DFT results

When PbAg2S2 [P-3m1] is calculated with PET-OMat-S (machine-learned potential), the bulk modulus K is 54 GPa.

When B5CTi3 [No. 189] is calculated with DFT-PBE, the bulk modulus K is 260 GPa.

When HoNiBC [P4/nmm] is calculated with DFT-PBE, the bulk modulus K is 164 GPa.

We ran DFT (LDA) on cubic lanthanum dihydride and found that its bulk modulus K is 70 GPa. Measurements on it find a bulk modulus of 66.7 GPa (at room temperature, by high-pressure x-ray diffraction).